Within r2SCAN, Y₃Pd (No. 62) is found to have a density of states at the Fermi level of 0.92 per eV per atom.
Pb2BiI (R-3m) was studied in HSE06, where its theoretical energy band gap equals 0.00 eV.
Within r2SCAN, a (001) film of Pd6NiAl2 (about 12 Å thick ({110} on the underlying tetragonal axes), with Ga for the outermost Al) is found to have a N(E) within ~0.2 eV of E_F of 0.591 states/eV per atom.
the Ta(100)/MoSe₂ monolayer junction was studied in r²SCAN+rVV10 (remark: the sheet didn't stay whole), where its unrelaxed work of separation W_sep equals 3.17 J m⁻², its interlayer spacing at the contact equals 2.06 Å, its WF of the contact equals 3.94 eV and its change in vacuum level upon adsorption of the 2D material equals 0.603 eV.
V5MnFe4 (P4/mmm) (+1.5% biaxial strain in the (001) plane) was studied in PBEsol, where its V/N equals 11.6 Å3/atom.
ScMgPd4Sn2 (R-3m) was studied in r2SCAN, where its real part ε_1 of the complex permittivity for 633 nm light equals 1.9 and its dielectric loss factor ε″ at 633 nm wavelength equals 12.
Within r²SCAN+U, Sr₂Cu₂FeAlO₇ (No. 46) is found to have a m_e* (DOS) of 9.8 m₀, an electron effective density of states (Nc) at 300 K of 7.7e+20 cm^-3, a spacing of the two lowest conduction bands in the spin channel of the CBM of 0.00 eV, a hole effective mass m_h* of 4.3 m₀, a valence-band density-of-states effective mass of 8.5 m₀ and an effective density of states in the valence band at 300 K of 6.2e+20 cm^-3.
Within r²SCAN+rVV10, Ba₂SnGeTe₅ (No. 36) is found to have a Ge–Te nearest-neighbor distance of 2.60 Å, a Sn–Te nearest-neighbor distance of 2.92 Å and a Ba–Te nearest-neighbor distance of 3.43 Å.
BaSrLaAlO₅ (No. 46) was studied in an estimate of Ce³⁺'s light (PBEsol ΔSCF and a learned potential's force constants, scaled to measurement), where its estimated Ce³⁺ 5d–4f photoluminescence (PL) energy equals 2.58 eV.
BaSc(AsO4)2 (C2/m) was studied in r2SCAN, where its mean Ba Bader volume equals 25.5 Å^3, its mean Sc Bader volume equals 8.3 Å^3, its mean As Bader volume equals 8.0 Å^3 and its mean O Bader volume equals 16.7 Å^3.
Within HSE06, TiOI (No. 59) is found to have a theoretical energy band gap of 1.74 eV.
Within r2SCAN, Sr₂RuCu₃Ge₄ (No. 115) is found to have a bulk modulus K of 85 GPa.